We ran rVV10 on Cs2CuCl4 (cesium tetrachlorocuprate) in Pnma and found that its cell length a is 9.697 angstrom, its b-axis length is 7.499 angstrom and its lattice parameter c is 12.229 angstrom. As measured, it has a = 9.77, b = 7.61, c = 12.41 Å (orthorhombic, single crystal, Pnma setting, x-ray diffraction, on the paper's own axes).
When Ta4AuC2P in P-6m2 is calculated with DFT-r2SCAN, the width of the hyperbolic region is 0.00 eV and the mean interband ε″ (800–2500 nm) is 39.